| Formula | Space group | Case | Functional | Result | measured |
|---|---|---|---|---|---|
| cubic Mo2WTa | Fm-3m, cubic | - | DFT (PBEsol) | lowest optical phonon at the zone centre (negative if imaginary) 166.3 cm⁻¹; electron-phonon coupling constant λ 0.262; electrons' mean free path at 300 K 17.75 nm | - |
| rock-salt YS | Fm-3m, cubic | under uniaxial strain of +1% in the [110] direction | DFT (r2SCAN) | lowest optical phonon at the zone centre (negative if imaginary) 287.5 cm⁻¹; electron-phonon coupling constant λ 0.757; electrons' mean free path at 300 K 3.945 nm | - |
| hexagonal close-packed Zr | - | P = 6 GPa | DFT (PBEsol) | lowest optical phonon at the zone centre (negative if imaginary) 56.01 cm⁻¹; resistivity from phonons at 300 K (in the basal plane) 51.80 μΩ cm; resistivity from phonons at 300 K (along c) 39.92 μΩ cm; electrons' mean free path at 300 K 2.917 nm | Zr (P63/mmc) at ambient pressure: resistivity = 41 μΩ cm (293 K, soft); Zr (α, hcp, P63/mmc) at ambient pressure: resistivity = 41 μΩ cm (298 K) |
| tetragonal Ga2InP3 | I-4m2, tetragonal | - | DFT (PBEsol) | lowest optical phonon at the zone centre (negative if imaginary) 71.18 cm⁻¹; mean lattice thermal conductivity at 300 K 44.23 W/(m K); lattice thermal conductivity across the c axis at 300 K 50.59 W/(m K); mean lattice thermal conductivity at 300 K with a single isotope of each element 46.11 W/(m K) | - |
| NaCl-type SrO | - | -1% biaxial strain parallel to (001) | DFT (PBEsol) | lowest optical phonon at the zone centre (negative if imaginary) 185.5 cm⁻¹ | - |
| hexagonal RuTi2C | P6_3/mmc, hexagonal | - | MACE-MPA-0 (machine-learned potential) | lowest optical phonon at the zone centre (negative if imaginary) 37.98 cm⁻¹ | - |
| marcasite-type FeSe2 | Pnnm | at 4 GPa | DFT (PBEsol) | lowest optical phonon at the zone centre (negative if imaginary) 151.8 cm⁻¹; mean lattice thermal conductivity at 300 K 35.99 W/(m K); mean lattice thermal conductivity at 300 K with a single isotope of each element 42.90 W/(m K) | FeSe2 (Pnnm) at ambient pressure: thermal conductivity = 7.96 W/(m K) (polycrystal, 99.7% dense, 300 K, less the electrons' part, laser flash) |
| cubic NiHfGe | F-43m, cubic | -3.6% biaxial strain parallel to (001) | DFT (PBEsol) | lowest optical phonon at the zone centre (negative if imaginary) 181.8 cm⁻¹; mean lattice thermal conductivity at 300 K 20.34 W/(m K); lattice thermal conductivity across the c axis at 300 K 21.66 W/(m K); lattice thermal conductivity along the c axis at 300 K 17.70 W/(m K); mean lattice thermal conductivity at 300 K with a single isotope of each element 21.12 W/(m K) | - |
| cubic MoWSi | F-43m, cubic | - | DFT (PBEsol) | lowest optical phonon at the zone centre (negative if imaginary) 190.5 cm⁻¹ | - |
| trigonal ZrHfCO | P3m1, trigonal | - | SevenNet-l3i5 (machine-learned potential) | lowest optical phonon at the zone centre (negative if imaginary) 124.1 cm⁻¹ | - |
| rhombohedral AlScN2 | R3m, rhombohedral | - | DFT (PBEsol) | lowest optical phonon at the zone centre (negative if imaginary) 161.8 cm⁻¹; mean electronic relative permittivity 6.008; long-wavelength refractive index (mean over directions) 2.451; birefringence (extraordinary less ordinary index) -0.055 | - |
| β1-Ni3Si | - | under uniaxial strain of -1.6% in the [111] direction | DFT (PBEsol) | lowest optical phonon at the zone centre (negative if imaginary) 208.1 cm⁻¹ | - |
| tetragonal Al2RhNi | P4/mmm, tetragonal | - | DFT (r2SCAN) | lowest optical phonon at the zone centre (negative if imaginary) 157.4 cm⁻¹; resistivity from phonons at 300 K (in the basal plane) 8.645 μΩ cm; resistivity from phonons at 300 K (along c) 11.55 μΩ cm; electron-phonon coupling constant λ 0.273; electrons' mean free path at 300 K 19.31 nm | - |
| CsCl-type AlRu | - | -2.4% biaxial strain parallel to (001) | DFT (PBE) | lowest optical phonon at the zone centre (negative if imaginary) 317.2 cm⁻¹ | - |
| tetragonal Pt2GeSi | P4/mmm, tetragonal | - | DFT (PBE) | lowest optical phonon at the zone centre (negative if imaginary) -43.62 cm⁻¹ | - |
| trigonal Al3RhCo | P3m1, trigonal | - | DFT (r2SCAN) | lowest optical phonon at the zone centre (negative if imaginary) 187.4 cm⁻¹ | - |